Computed values

tetragonal CoO5Sr3 (space group I4/mcm, tetragonal)
functional: r2SCAN+U
volumetric mass density: 5.06 g cm⁻³
E_compound − E_competing phases: 14 meV per atom

SiC (space group P-6m2), -1% biaxial strain in the (0001) plane
functional: rev-vdW-DF2
cell volume per atom: 14 Å³ per atom
expt.: unstrained SiC (R3m): volume = 10.33 Å³/atom (diffraction)

orthorhombic PdRu2Zr3 (space group Cmmm, orthorhombic), wavelength: 633, thickness: 10
functional: PBE
plasma energy (minimum over polarisation directions): 3.98 eV
power reflection coefficient at 633 nm: 53 %
plasmonic quality factor −ε1/ε2 at 633 nm: 0.01
CIELAB lightness: 75
CIELAB a*: 3
color coordinate b*: 0.00

Rh8Cd5Sn3 (space group Pm-3m)
functional: r2SCAN
E_form: -0.4 eV atom⁻¹

WZrTi2N2 (space group Amm2)
functional: PBEsol
density of states N(E) averaged over approximately EF ± 0.2 eV: 0.547 states/eV per atom
direction-averaged Drude plasma frequency: 3.745 eV
mean ρ0 × λ over crystal directions: 13.03 10⁻¹⁶ Ω m²

cristobalite-type BAsO4 (space group I-4)
functional: LDA
cell volume per atom: 11 Å³ per atom
expt.: volume = 11.26 Å³/atom (diffraction)

cubic cesium sodium yttrium chloride (Cs2NaYCl6) (space group Fm-3m, cubic)
functional: PBEsol
Hill-averaged shear modulus GH: 11.41 GPa
Young's modulus (Voigt–Reuss–Hill average): 28.94 GPa
C11: 42.85 GPa
C12: 9.81 GPa
C44: 8.87 GPa

orthorhombic BaO6PbTi2 (space group Pmm2, orthorhombic)
functional: r2SCAN
volumetric mass density: 6.86 g cm⁻³
E_compound − E_competing phases: 5 meV per atom
cohesive energy of the solid: 6.08 eV atom⁻¹

hexagonal ordered Ge0.5Si0.5 (space group P6_3mc, hexagonal)
functional: r2SCAN
hole effective mass in the heaviest direction: 0.56 m₀
hole DOS mass: 0.67 m₀
energy separation between the highest and second-highest valence bands at the VBM k-point: 0.00 eV
closest approach in energy of the top valence band to the next lower band around the VBM: 0.00 eV
n-type Fermi surface complexity factor Nv*K*: 13.7

hexagonal Mo3N4V (space group P-6m2, hexagonal)
functional: PBEsol
lowest Γ-point phonon frequency excluding acoustic modes (imaginary reported as negative): 117.8 1/cm
ρph(300 K) in the ab plane: 24.10 μΩ·cm
c-axis electron-phonon resistivity at 300 K: 36.12 μΩ·cm
EPC constant λ: 0.814
electronic mean free path at T = 300 K: 3.627 nm

trigonal BInNP (space group P3m1, trigonal)
functional: LDA
bulk modulus K: 146 GPa

tetragonal Ca2CdS4Sn (space group I4/mmm, tetragonal)
functional: vdW-DF-cx
E_form: -1.4 eV atom⁻¹